* TiW3Si2 in Fdd2: DFT-r2SCAN computed band gap Eg 0.00 eV
* YCrGeO5 in Pbam: r2SCAN+U and HSE06 high-frequency relative permittivity 4.04, ionic contribution to the dielectric constant 8.00, refraction index 2.01, birefringence Δn 0.083, below-gap reflectance 0.113, electronic polarizability 10.6 Å³ per formula unit
* Mo2O3 in R-3c: r2SCAN+U shear elastic modulus 59 GPa, Young's modulus E 161 GPa
* NbV3Cr4Al4 in P-3m1, (11-20) slab: DFT-PBEsol surface energy 2.39 J/m²
* hexagonal K3P (10-10)/trigonal Pr2O3 (0001): r2SCAN+rVV10 separation work 0.458 J/m², smallest cross-interface atomic separation 2.64 angstrom, dipole-induced potential shift at the interface -1.40 eV
* Mg4Ir in I4/m: DFT-r2SCAN DOS at EF 0.35 per eV per atom
* zinc-blende GaSb in F-43m: r2SCAN+rVV10 shear elastic modulus 34.9 GPa, Young's modulus E 86.7 GPa; vs experiment: shear modulus 34.2 GPa (isotropic average of measured elastic constants), Young's modulus 76 GPa (cubic, 298 K)
* KHgAuSe2 in P2/c: r2SCAN+rVV10 splitting of the top two valence bands 0.66 eV
* Fe2TiO5 in Cmcm: Boltzmann equation in r2SCAN+U (remark: without scattering by spins) lattice thermal conductivity anisotropy κ_max/κ_min at 300 K (r2SCAN+U, BTE) 1.38, lowest directional κL at 300 K (r2SCAN+U, phonon BTE) 8.12 W/mK, r2SCAN+U direction-averaged lattice thermal conductivity κL at 300 K 9.43 W/mK
* Y6P2TeSe3 in C2/m: DFT-r2SCAN luminous transmittance of a 10 nm thick film 78 %, energy width ΔE of the hyperbolic window 0.00 eV, absorptive part ε2 of the interband dielectric function averaged from 800 to 2500 nm 26
* CaAgF6 in C2/m: r2SCAN shifted to the HSE06 gap refractive index at 589 nm in a direction 14° from the a axis 2.06, refractive index at 589 nm for light polarized along b 2.64, index of refraction at 589 nm for light polarized 35° from the c-axis 3.79
* CdAs2 in Pna21, at 300 K: r2SCAN+rVV10 third-order anharmonic force in classically sampled thermal configurations as a percent of the harmonic force 19, percentage contribution of four-phonon processes to the scattering of heat-carrying phonons 13, wave-like tunneling share of κL in percent 2
* Fr3(NH3)4F3 in I-43d: DFT-r2SCAN atomic volume 12.9 Å3/atom
* tetragonal MnF2 (100)/monoclinic BiVO4 (110) heterojunction: r2SCAN+rVV10 with HSE06 band edges VBO (MnF2 − BiVO4) 0.166 eV, CBO (MnF2 − BiVO4) 1.84 eV
* BiCuSCl2 in Cmcm: DFT-r2SCAN unsigned quadrupole coupling constant (QCC) of Cu 35.4 MHz, maximum copper nuclear quadrupole resonance (NQR) frequency 17.7 MHz, zz component of the S electric-field-gradient tensor in its principal axis system -6.32 ×10²¹ V/m², S-site field-gradient asymmetry parameter 0.38, unsigned quadrupole coupling constant (QCC) of S 10.6 MHz, maximum sulfur nuclear quadrupole resonance (NQR) frequency 5.43 MHz
* Sb4STe5 in C2/m, two-dimensional crystal, 1 layer: N12-SX computed band gap Eg 0.91 eV
* Mn2CoZn in P4/nmm: DFT-r2SCAN maximum magnetic moment on an individual atom 3.56 Bohr magnetons, saturation magnetization 0.00 T, magnitude of the spin polarization at the Fermi level 0.00 %, energetic preference for ferromagnetism over the lowest-lying alternative ordering -93 meV per magnetic atom
* Bi2TeS2 in R3m: GW (G0W0 from r2SCAN) computed band gap Eg 1.17 eV
* Al2O3 (11−20) (corundum type) covered by TiAl (101): r2SCAN+rVV10 with HSE06 band edges n-type Schottky barrier 3.03 eV
* RaCuFeCmO5 in P4mm: r2SCAN+U E above hull 0.0 meV atom⁻¹, mass per unit volume 9.10 g/cm^3, total magnetization 0.00 μB per formula unit, formation enthalpy with spin-orbit coupling -2.330 eV/atom
* ScHfSn in P4/nmm: DFT (LDA) heat of formation -0.56 eV/atom
* cubic ScPd3 (111)/monoclinic Nb2O5 (100): r2SCAN+rVV10 smallest cross-interface atomic separation 2.14 angstrom, dipole-induced potential shift at the interface -0.452 eV
* tetragonal SrWO4, (101) slab, 14.8 Å film: DFT-r2SCAN surface energy 0.66 J/m²
* MoRh4Pt4 in I4/mmm: DFT-r2SCAN L* 90, CIE 1976 a* coordinate 0.00, CIELAB b* 2, chroma (C*ab) 2
* La6PtO12 in R-3: DFT-r2SCAN band gap pressure coefficient -9.2 meV/GPa, computed V(dE_g/dV) 1.14 eV, computed hydrostatic deformation potential of the lowest direct gap (dE/d ln V) 1.00 eV, d(log moment)/d(log volume) 0.03, bulk modulus under hydrostatic loading 125 GPa
* Cu2GeF8 in C2/m: r2SCAN+rVV10 NN Ge–F separation 1.80 angstrom, NN Cu–F separation 1.85 angstrom
* Pb2O3 in P21/c, on the r2SCAN structure: HISS computed minimum direct band gap 2.59 eV
* MnCo3 in R-3m, (0001) surface, 3.9 Å film: r2SCAN+SOC computed band gap Eg 0.00 eV
* C2N2 in Pbca: DFT-r2SCAN bulk modulus K 5 GPa; vs experiment: C2N2 (Pnnm): bulk modulus 365 GPa (single crystal, single-crystal XRD on decompression)
* GeAt4O12 in P-1, Ge-on-At antisite defect, site 2i at 0.01 0.72 0.33: DFT-HSE06 (remark: further charges may be stable) (+1/-1) charge transition level above the VBM 0.84 eV, (+1/-1) charge transition level below the CBM 2.46 eV, (-1/-3) charge transition level above the VBM 2.24 eV, (-1/-3) charge transition level below the CBM 1.07 eV
* TeSe2 in R-3m: r2SCAN + spin-orbit coupling (remark: The undoped crystal's own electrons and holes change the coefficient by 10 μV/K or more up to 10¹⁹ per cm³ at 300 K, up to 10²⁰ at 600 K and up to 10²⁰ at 900 K, and the second set's often at heavier doping and lower temperature too. Those values, of which some even have their sign reversed, hang on the gap, and on giving electrons and holes the same relaxation time. r2SCAN usually makes a gap too narrow. HSE06 gives these bands a gap of 0.25 eV) electrical conductivity per relaxation time σ/τ of the undoped material at 300 K 0.17 ×10¹⁸ per Ω m s, electrical conductivity per relaxation time σ/τ of the undoped material at 600 K 1.4 ×10¹⁸ per Ω m s, electrical conductivity per relaxation time σ/τ of the undoped material at 900 K 3.7 ×10¹⁸ per Ω m s
* CuGeO3 in P-1: DFT-r2SCAN electron effective mass at 11° from the b axis 2.9 mₑ, electron effective mass at 17° from the normal to the bc plane 4.2 mₑ